First-principles data

SnMoO₂ (space group P2/c) | r2SCAN+U | mean Bader basin volume (Sn): 23.2 Å³ | mean Bader basin volume (Mo): 12.7 Å³ | mean Bader basin volume (O): 12.4 Å³
ordered Mg₀.₅Cd₀.₅Sc₂O (space group R3̄m), SL with (m, n) = (1, 1) | GGA-PBEsol | bulk modulus: 90 GPa
Li₃VO₄ (space group C2/m), at the lattice parameters of Li₃TaO₄ | LDA | calculated smallest direct gap: 1.176 eV [measured: unstrained Li3VO4 (Pmn21): optical gap = 3.87 eV (single crystal, UV-visible transmission edge)]
Cu₂HfSe₃ (space group C2/m), Gd at the Cu position (Gd_Cu), 4i site at (0.29, 0, 0.56), under the growth conditions most favorable for the defect | r2SCAN with HSE06 band edges | formation energy with Fermi level in mid gap: 1.82 eV
Nb₀.₂₅Zr₀.₇₅B₂ (space group P6/mmm), substitutionally disordered alloy | r²SCAN | volume: 10.0 Å³/atom
LaGa₃Ge (space group Cmcm) | r²SCAN | unscreened plasma energy of free electrons: 5.01 eV | least unscreened plasma energy over polarisations: 4.48 eV | lowest plasmon: 13.39 eV | plasmonic quality −ε1/ε2 at 633 nm: 0.44 | sunlight absorbed by an opaque piece: 31 % | daylight through a 10 nm film: 17 %
Ca4Ta2O9 (space group P63/m) | r2SCAN shifted to the HSE06 gap | onset of direct absorption at 1 per μm: 6.35 eV | calculated onset above band gap: 0.19 eV | onset of direct absorption at 10 per μm: 6.58 eV | direct absorption at 589 nm: 0.00 per μm | efficiency of an ideal solar cell 0.5 μm thick by direct absorption: 0.0 %
Sm3FeAlS7 (space group P63) | r²SCAN | rms displacement along one axis at 298 K (Sm): 0.093 Å | rms displacement along one axis at 298 K (Fe): 0.109 Å | rms displacement along one axis at 298 K (Al): 0.089 Å | rms displacement along one axis at 298 K (S): 0.092 Å
RuIrCuAl (space group P4mm) | vdW-DF-cx (remark: doubtful: it includes the strain energy of another functional's geometry) | formation energy: -0.17 eV/atom
Hf₃Zr₃CN₃ (space group P1), Ta at the Zr position (Ta_Zr) (next to 2 C and 4 N), sublattice concentration 1/9 | r²SCAN (remark: doubtful: the cell's symmetry or starting geometry may have kept it from a lower structure) | lattice constant a: 3.229 Å | lattice constant b: 5.596 Å | lattice constant c: 8.161 Å
CaBiO₂Br (space group P2₁/m) | r²SCAN | electron mass (along b): 0.57 m_e | electron mass (at 4° from [10−1]): 0.86 m_e | electron mass (at 5° from [101]): 8.1 m_e
ordered BiSe₀.₅S₀.₅ (space group R3m) | HSE (remark: without LO-TO splitting) | highest zone-center phonon: 156 cm-1
Sc₆SeO₁₂ (space group R3̄), for T = 300 K | r²SCAN | frequency below which heat is carried (50%): 92 cm-1 | frequency below which heat is carried (90%): 244 cm-1
CuRhO₂ (space group P6₃/mmc), electrons in the conduction band | HSE06 + SOC | Seebeck coefficient at 300 K (doping 1e+18 per cm³): -586 μV/K | Seebeck coefficient at 300 K (doping 1e+19 per cm³): -389 μV/K | Seebeck coefficient at 300 K (doping 1e+20 per cm³): -198 μV/K | Seebeck coefficient at 300 K (doping 1e+21 per cm³): -66 μV/K
TiMoTaSe₆ (space group P3m1) | LDA | density of states within about 0.2 eV of the Fermi level: 0.458 states/eV per atom
Sr₁₂RhAu₆ (space group R3̄) | r²SCAN | resistivity times mean free path along worst axis: 52.6 ×10⁻¹⁶ Ω m²
SrZn3Al (space group I4mm) | optB88-vdW | volume: 20.6 Å³/atom
ordered Zr₀.₂₅Ti₀.₇₅B (space group Pmm2) | HSE | density of states within about 0.2 eV of the Fermi level: 0.439 states/eV per atom
glassy GeSiS (atomic ratio Ge:Si:S = 50:11:39) | r2SCAN+rVV10 (remark: a learned potential made the glass) | harmonic heat capacity (500 K): 0.460 J/(g K) | harmonic heat capacity (600 K): 0.466 J/(g K)
CuPSe3 (space group P42/mnm) | r2SCAN + SOC | valence spin splitting: 0.00 meV | valence spin splitting coefficient α: 0.00 eV Å | conduction spin splitting: 0.00 meV | conduction spin splitting coefficient α: 0.00 eV Å
LaMg₂In (space group F4̄3m) | r²SCAN | states at the Fermi level: 0.33 per eV per atom
α-Al₂O₃ (space group R3̄c), F at the O position (F_O) | r²SCAN | transition level above valence band (+1/-1): 6.78 eV
Ba₄YNp₃O₁₂ (space group C2/m) | r2SCAN+U | electrons per atom (filled shells, Np 5f): 3.7 | band centre from the valence band top (filled shells, Np 5f): -1.34 eV | electrons per atom (filled shells, O 2p): 4.9 | band centre from the valence band top (filled shells, O 2p): -3.24 eV
Na2YbWO4(PO4) (space group Ibca) | r²SCAN | site moments (Yb): 0.95 μB